DFT results

When orthorhombic ordered Ba0.5Ca0.5Ga2 (space group Imm2) is calculated with r²SCAN, the nearest-neighbour spacing d(Ga–Ga) is 2.67 Å, the Ca–Ga nearest-neighbor distance is 3.08 Å and the Ba–Ga nearest-neighbor distance is 3.24 Å.

When holes in monoclinic BiCdSe2I (space group C2/m) is calculated with r2SCAN+SOC (remark: The undoped crystal's own electrons and holes change the coefficient by 10 μV/K or more up to 10¹⁸ per cm³ at 900 K, and the second set's often at heavier doping and lower temperature too. Those values hang on the gap, and on giving electrons and holes the same relaxation time. r2SCAN usually makes a gap too narrow. HSE06 gives these bands a gap of 1.58 eV), the peak τ-scaled power factor σS²/τ at room temperature is 20 ×10¹⁰ W/(m K² s), the peak τ-scaled power factor σS²/τ at 600 K is 43 ×10¹⁰ W/(m K² s) and the peak τ-scaled power factor σS²/τ at 900 K is 57 ×10¹⁰ W/(m K² s).

When Ba2CaMg3 (space group P4/mmm) is calculated with r²SCAN, the Ca–Mg nearest-neighbor distance is 3.46 Å and the Ba–Mg nearest-neighbor distance is 3.77 Å.

When triclinic yttrium tantalum oxide (YTa3O9) (space group P1) is calculated with r²SCAN, the bulk modulus B_0 is 166 GPa.

We ran r²SCAN on monoclinic Bi6TiO8(PO4)2 (space group C2) and found that its theoretical band gap of the nonpolar reference structure is 2.87 eV.

Experiment gives Na2Cu7O2(SeO3)4Cl4 (P-1) a volume of 15.14 Å³/atom (293 K, diffraction). We ran r2SCAN+U on Na2Cu7O2(SeO3)4Cl4 (space group P-1) and found that its volume is 15.3 Å³/atom.

When Au2SnGe (space group R-3m) is calculated with r²SCAN, the 5d orbital population per Au atom (occupied states) is 9.6, the DOS-weighted average of E − E_F over occupied Au 5d states is -4.93 eV, the 5s orbital population per Sn atom (occupied states) is 1.7, the DOS-weighted average of E − E_F over occupied Sn 5s states is -6.93 eV, the 5p orbital population per Sn atom (occupied states) is 2.4 and the DOS-weighted average of E − E_F over occupied Sn 5p states is -3.53 eV.

When GaThSbO6 (space group P312) is calculated with r²SCAN, the shear elastic modulus is 72 GPa and the Young's modulus is 191 GPa.

When ScRh3 on Ge(001) is calculated with r2SCAN with HSE06 band edges (remark: this method failed its lab check), the n-SBH is 0.50 eV and the p-SBH is 0.15 eV.

When rhombohedral intermetallic LaPt4Al3 (space group R-3m) (biaxial ε_∥ = +2.25%, (11-20) plane) is calculated with HSE, the near-Fermi-level density of states (DOS, window half-width ≈ 0.2 eV) is 0.229 states/eV per atom, the E(ε) − E(0) is 11.02 meV per atom and the average in-plane stress (tensile positive) is 4.227 GPa.

When electrons in monoclinic Ba2SnSbP (space group P21/m) is calculated with r2SCAN+SOC (remark: The undoped crystal's own electrons and holes change the coefficient by 10 μV/K or more up to 10¹⁸ per cm³ at 300 K, up to 10¹⁹ at 600 K and up to 10²⁰ at 900 K, and the second set's often at heavier doping and lower temperature too. Those values hang on the gap, and on giving electrons and holes the same relaxation time. r2SCAN usually makes a gap too narrow. HSE06 gives these bands a gap of 0.23 eV), the Seebeck coefficient S at T = 600 K and doping concentration 1e+18 cm⁻³ is -90 μV/K, the Seebeck coefficient S at T = 600 K and doping concentration 1e+19 cm⁻³ is -119 μV/K and the Seebeck coefficient S at T = 600 K and doping concentration 1e+20 cm⁻³ is -97 μV/K.

When orthorhombic In2Ga3As3S3 (space group Pmm2) is calculated with HSE, the theoretical band gap is 1.72 eV.

When rhombohedral lanthanum molybdenum oxide (La7Mo7O30) (space group R-3) (evaluated at temperature T = 300 K) is calculated with r2SCAN+U, the median free path ℓ of the phonons that carry heat is 26 nm, the κ-weighted median phonon speed is 2.4 km/s and the median τ of heat-carrying phonons is 9.1 ps.

When orthorhombic gallium tin telluride (Ga2SnTe4) (space group Cccm) is calculated with r2SCAN+rVV10, the energy spacing of the two uppermost valence bands is 0.00 eV.

We ran GGA-PBEsol on tetragonal ordered Pt3In0.5Al0.5 (space group P4/mmm) and found that its bulk modulus B_0 is 239 GPa.

When tetragonal mercury niobium chloride (Hg2NbCl5) (space group I4mm) is calculated with r2SCAN+rVV10, the Nb–Cl nearest-neighbor distance is 2.25 Å and the nearest-neighbour spacing d(Hg–Hg) is 2.79 Å.

When Cs3NaCu2Cl6 (space group P-3m1) is calculated with r2SCAN+rVV10 shifted to the HSE06 gap, the photon energy hν at the 1 per micron onset of direct absorption is 3.85 eV, the theoretical onset–gap separation (E_onset − E_gap) is 0.20 eV, the photon energy hν at the 10 per micron onset of direct absorption is 5.60 eV, the α_dir(589 nm) is 0.00 per μm and the ideal solar conversion efficiency of a 0.5 micron thick PV cell without phonon-assisted absorption is 0.4 %.

We ran r²SCAN on the rhombohedral NaBaY(BO3)2(10-17) surface (space group R-3) and found that its surface energy is 0.87 J m-2.

When tetragonal ZnFeSi4O10 (space group P4/ncc) is calculated with r2SCAN+U, the enthalpy of formation is -2.69 eV atom⁻¹.

We ran MACE-MPA-0 (machine-learned potential) on the tetragonal intermetallic Ca3MgIn4(110) surface (space group P4/mmm) (t_film = 7.9 Å) (remark: doubtful: the cell's symmetry or starting geometry may have kept it from a lower structure) and found that its surface energy is 0.53 J m-2.

We ran r2SCAN+U on tetragonal strontium nickel tantalum oxide (Sr2NiTaO6) (space group I4/m) and found that its magnetization M is 0.00 μB per atom.

When orthorhombic ordered In0.5Al0.5P0.5As0.5 (space group Pmm2) is calculated with r²SCAN, the lowest optical-branch frequency at the BZ center (negative for an imaginary mode) is 50.35 1/cm.

When VMoCoAgZnSi (space group P-1) is calculated with r²SCAN, the theoretical band gap is 0.00 eV.

We ran MACE-MPA-0 (machine-learned potential) on monoclinic Ag2HgGeS2Te2 (space group C2) (remark: without LO-TO splitting) and found that its highest-frequency Γ mode without LO–TO splitting is 300 1/cm.

When Cu4GaAl (space group C2/m) is calculated with r²SCAN, the shear elastic modulus is 44.0 GPa, the Young's modulus is 120 GPa, the transverse contraction ratio is 0.36, the D_calc is 7.84 g/cm^3, the modulus of hydrostatic compression is 144 GPa and the universal elastic anisotropy (A_U) is 9.5.

When monoclinic palladium zirconium telluride (PdZrTe3) (space group P21/m) is calculated with r2SCAN+rVV10, the absolute value of the nuclear quadrupole coupling constant of zirconium is 5.74 MHz and the highest pure quadrupole resonance frequency of zirconium is 1.63 MHz.

When hexagonal aluminum niobium oxide (AlNbO3) (space group P-62m) is calculated with r²SCAN, the volume is 10.5 Å³/atom.

When cubic barium lanthanum tantalum oxide (Ba4LaTa3O12) (space group Im-3m) is calculated with r²SCAN, the EFG asymmetry parameter η at the Ta site is 0.00, the absolute value of the nuclear quadrupole coupling constant of tantalum is 4316 MHz and the highest pure quadrupole resonance frequency of tantalum is 925 MHz.

When monoclinic lithium gold oxide (LiAuO2) (space group C2/m) is calculated with DFT-LDA (remark: doubtful: it includes the strain energy of another functional's geometry), the enthalpy of formation is -1.09 eV atom⁻¹.

We ran r2SCAN+U on rhombohedral MnFe3Sn2(PO4)6 (space group R3) and found that its ΔE to next VB (same spin) is 0.77 eV and its energy spacing ΔE between the α- and β-spin valence-band tops is 1.65 eV.

We ran OFR2 on tetragonal silver copper indium telluride (AgCuIn2Te4) (space group I-4) (at p = 1 GPa) and found that its volume is 30.7 Å³/atom.

We ran r²SCAN on hexagonal Mg3Ru3Ge2Si (space group P-62m) and found that its ε_2^inter(0.5 eV) is 55, its ε_2^inter(0.75 eV) is 29, its ε_2^inter(1 eV) is 17, its ε_2^inter(1.25 eV) is 19, its ε_2^inter(1.5 eV) is 13 and its ε_2^inter(2 eV) is 17.